DFT results

MgCuAs in No. 129 by HSE06 hybrid DFT → heat of formation -0.47 eV/atom
TmCuSb₂ in No. 129 by r2SCAN meta-GGA → heat of formation -0.63 eV/atom
Sc₃CdN in No. 221 by DFT (PBE) → heat of formation -0.99 eV/atom
La₁₃Ni₂Zn₄ in No. 71 by r2SCAN meta-GGA → heat of formation -0.14 eV/atom
PdAgSn₂ in No. 164 by DFT-LDA (remark: doubtful: it includes the strain energy of another functional's geometry) → heat of formation -0.25 eV/atom
FeS₂O₆F₂ in No. 2 by r2SCAN+U → heat of formation -1.72 eV/atom
LiScMgPt in P4/nmm by r2SCAN meta-GGA → heat of formation -0.73 eV/atom
RhSn₄ in No. 166 by r2SCAN meta-GGA → heat of formation -0.15 eV/atom
ordered K₀.₅Li₀.₅Br in No. 36 by r2SCAN meta-GGA → heat of formation -1.86 eV/atom
LaLu₃S₄ in No. 221 by DFT (PBEsol) → heat of formation -1.94 eV/atom
MnFe3N in P4/mmm by r2SCAN meta-GGA → heat of formation -0.18 eV/atom
BaMg₂Sb₂ in No. 164 by PET-MAD-S 1.6 (machine-learned potential) → heat of formation -0.98 eV/atom
Bi₂IrSe₄Cl in No. 12 by optB86b-vdW → heat of formation -0.46 eV/atom
V₂Pt₃ in No. 63 by r2SCAN+D4 → heat of formation -0.60 eV/atom
neodymium orthotantalate in No. 14 by r2SCAN meta-GGA → heat of formation -3.48 eV/atom
TlBa₂NbO₆ in No. 87 by r2SCAN meta-GGA → heat of formation -2.60 eV/atom
Re₂OsIrB₂ in No. 156, spin-paired calculation by r2SCAN meta-GGA → heat of formation -0.26 eV/atom
CsZrCl3 in P63/mmc by r2SCAN+rVV10 → heat of formation -2.06 eV/atom
HfTiTaN₃ in No. 164 by DFT (PBEsol) → heat of formation -1.66 eV/atom
V₃CdN in No. 221 by DFT (PBE) (remark: doubtful: it includes the strain energy of another functional's geometry) → heat of formation -0.35 eV/atom
Li2Pt2Sn in P3m1 by r2SCAN meta-GGA → heat of formation -0.60 eV/atom
NaBaBO₃ in No. 12 by r2SCAN meta-GGA → heat of formation -2.74 eV/atom
Bi₃ScO₃F₆ in No. 148 by r2SCAN meta-GGA → heat of formation -2.60 eV/atom
Ni3SnIn2 in P-6m2 by MACE-MPA-0 (machine-learned potential) → heat of formation -0.21 eV/atom
Cs2PdClF3 in Amm2 by r2SCAN+rVV10 → heat of formation -2.23 eV/atom
TaMo3N4 in P-6m2 by DFT (PBEsol) → heat of formation -0.77 eV/atom
HfFeInAl₄ in No. 123 by r2SCAN meta-GGA → heat of formation -0.26 eV/atom
ZnBe₃Te₄ in No. 215 by HSE06 hybrid DFT → heat of formation -0.51 eV/atom
ordered ScSe₀.₂₅S₀.₇₅ in No. 221 by SCAN (remark: doubtful: it includes the strain energy of another functional's geometry) → heat of formation -2.00 eV/atom
CuCr2Se4 in P-3m1 by r2SCAN meta-GGA → heat of formation -0.60 eV/atom
indium(II) telluride in No. 12 by r2SCAN+rVV10 → heat of formation -0.43 eV/atom; vs experimental value: InTe (I4/mcm): formation enthalpy = -71.2 kJ/mol (298.15 K, direct synthesis in a calorimetric bomb)
YScTa₂O₈ in No. 3 by DFT-LDA → heat of formation -3.60 eV/atom